The (210) face of CaAuPb (Pnma) was studied in r2SCAN, where its specific surface energy equals 0.67 J m⁻².
α-Pt₂Si was studied in r2SCAN, where its lowest zone-centre optic mode frequency (negative when imaginary) equals 136.3 1/cm, its e-ph resistivity at 300 K (I ∥ ab) equals 4.655 uOhm cm, its c-axis resistivity due to electron-phonon scattering at 300 K equals 3.551 uOhm cm, its electron-phonon coupling constant λ equals 0.266 and its electron MFP at 300 K equals 35.81 nm. Experiment gives Pt2Si (I4/mmm) a resistivity of 35.2 μΩ cm (film, 295 K, four-point probe).
O3-NaRhO₂ was studied in HSE06@PBE, where its computed direct gap Eg,dir equals 3.276 eV. In the lab, it shows a band gap of 1.8 eV (298 K, UV-vis diffuse reflectance).
Within r2SCAN, MgVB₄ (Pmmm) (spin-restricted) is found to have a volume per atom of 8.4 Å³ per atom.
Within HSE06, AlN (biaxially strained by +1% in the (0001) plane) is found to have a computed direct gap Eg,dir of 5.269 eV. Experiment gives unstrained AlN (wurtzite, P63mc) a band gap of 6.2 eV (298 K).
Within r2SCAN, elpasolite Rb₂KCoF₆ is found to have a computed band gap of 2.69 eV.
CsI₂Br (Pnma) (temperature: 300) was studied in r2SCAN+rVV10, where its four-phonon scattering rate of heat-carrying phonons normalized to their total rate at 300 K (Boltzmann equation, r2SCAN functional) equals 12 % and its phonon mean free path at which the normalized cumulative κL reaches 0.5 (BTE with r2SCAN, T = 300 K) equals 6.6 nm.
cubic TiC (+1.6% (001) biaxial strain, out-of-plane dimension fixed) was studied in GFN1-xTB (tight binding), where its energy relative to the unstrained structure equals 9.629 meV/atom and its ⟨σ∥⟩ (tension positive) equals 9.273 GPa.
Within WC, YRu2P2 (I4/mmm) is found to have an electronic density of states near the Fermi level (within about 0.2 eV) of 0.376 states/eV per atom.
Within PBEsol, cubic Li₂S is found to have a volume per atom of 15.1 Å³ per atom. Experiment gives it a volume of 15.62 Å³/atom (diffraction).
Within r2SCAN, YCo₃B₂ (P6/mmm) is found to have an electronic density of states near the Fermi level (within about 0.4 eV) of 0.575 states/eV per atom.
Within DD-RSH-CAM with spin-orbit coupling, Hg₂As₂PBr (C2/c) is found to have a computed lowest direct band-to-band transition energy minus band gap in DD-RSH-CAM of 0.53 eV.
Within r2SCAN, Cs₂CoF₆ (I4/mmm) is found to have a largest local moment of 0.81 μB and a μ0M of 0.07 T.
LaMnNS (P4/nmm) was studied in r2SCAN+rVV10, where its ρ_calc equals 5.10 g/cc, its E_compound − E_competing phases equals 465 meV/atom, its atomization energy per atom equals 5.07 eV/atom and its density of states at the Fermi energy equals 0.71 per eV per atom.
CaSc₂F₈ (C2/m) was studied in r2SCAN, where its heat of formation equals -4.21 eV/atom.
Within r2SCAN, Na₂Sr₂Ti₄VSi₂O₁₆(PO₄) (C2) is found to have a volume per atom of 12.0 Å³ per atom.
Within HSE06, LaAlTiO₅ (C2/m) is found to have a computed minimum direct band gap of 3.74 eV.
Within PBEsol, antiperovskite Sc3AlC (Pm-3m) (remark: doubtful) is found to have an electronic density of states near the Fermi level (within about 0.2 eV) of 0.217 states/eV per atom.
ordered Si₁.₅Sn₀.₅C (P321) was studied in SevenNet-l3i5 (machine-learned potential), where its bulk elastic modulus equals 115 GPa.
Within PBE, In₂AlN₃ (I4̄m2) is found to have a computed direct gap Eg,dir of 0.554 eV.
Within r2SCAN+rVV10, GeH₄ (I2₁3) is found to have a volume per atom of 9.3 Å³ per atom.
Within PET-OMAD-S (machine-learned potential), D022 TaAl₃ (biaxially strained by -2.4% in the (110) plane) (remark: without LO-TO splitting) is found to have a highest optical phonon frequency at Γ of 390 1/cm.
Within r2SCAN, NaLi2Sb (Imm2) is found to have a volume per atom of 20.2 Å³ per atom.
CaMg₂PdAg₂ (P3̄m1) was studied in r2SCAN, where its r2SCAN electron-phonon resistivity at 300 K in the lowest-resistivity direction equals 13.51 uOhm cm, its ratio of the largest to the smallest principal resistivity calculated with r2SCAN equals 1.12, its Ziman resistivity ρe-ph at T = 77 K (r²SCAN) equals 3.14 uOhm cm, its temperature coefficient of the phonon-limited resistivity at 300 K in r2SCAN equals 0.342 % per K, its r2SCAN Drude scattering time τ at 300 K equals 7.8 fs and its unscreened plasma frequency ωp from the r²SCAN functional equals 6.68 eV.